First-principles data

crystal	space group	case	theory	result	measured
CoNi3Al4	#47	Zn_Al (next to 4 Co and 4 Ni), 1 of 16 replaced	PBEsol	lattice constant a 2.816 angstrom; b-axis lattice constant 4.059 angstrom; unit cell dimension c 8.121 angstrom; ⟨d⟩ from the doped site to its 8 NNs 2.483 angstrom; relative change in volume per atom -0.066 %	-
Ba2Al2O5	#74	n-type conduction	r²SCAN+SOC	Seebeck coefficient S at T = 600 K and doping concentration 1e+18 cm⁻³ -492 μV K⁻¹; Seebeck coefficient S at T = 600 K and doping concentration 1e+19 cm⁻³ -297 μV K⁻¹; Seebeck coefficient S at T = 600 K and doping concentration 1e+20 cm⁻³ -124 μV K⁻¹	-
V16N17	#1	-	r²SCAN	volumetric mass density 6.10 g/cc; E_hull (compound itself excluded from the hull) 57 meV/atom; cohesive energy per atom 5.99 eV atom⁻¹; electronic density of states at the Fermi level N(E_F) 0.16 per eV per atom	-
Ti2AgAl5	#123	Ge_Al (next to 8 Al and 4 Ti), 1 of 20 replaced	HSE06	N(E) within ~0.4 eV of E_F 0.327 states/eV per atom	-
VAg5	#10	under 3 GPa pressure	PBEsol+DMFT	maximum long-time d-shell magnetic moment in the paramagnetic phase 3.484 μB; maximum short-time (τ = 0) d-shell moment 3.621 μB	-
orthorhombic ZnSiN2	Pna21	-	r²SCAN	shear modulus μ 127 GPa; Young's modulus E 318 GPa	-
calcite-type indium borate	-	O_i, in the growth limit that most favours this defect	r²SCAN with HSE06 band edges	formation energy at the VBM for charge state +2 2.88 eV; formation energy at the VBM for charge state +1 2.92 eV; formation energy at the VBM for charge state 0 3.92 eV; formation energy at the VBM for charge state -1 6.45 eV; formation energy at the VBM for charge state -2 9.36 eV	-
Ba6Ni25S27	#221	-	r²SCAN	cell volume per atom 17.4 A^3/atom	volume 17.54 Å³/atom (diffraction)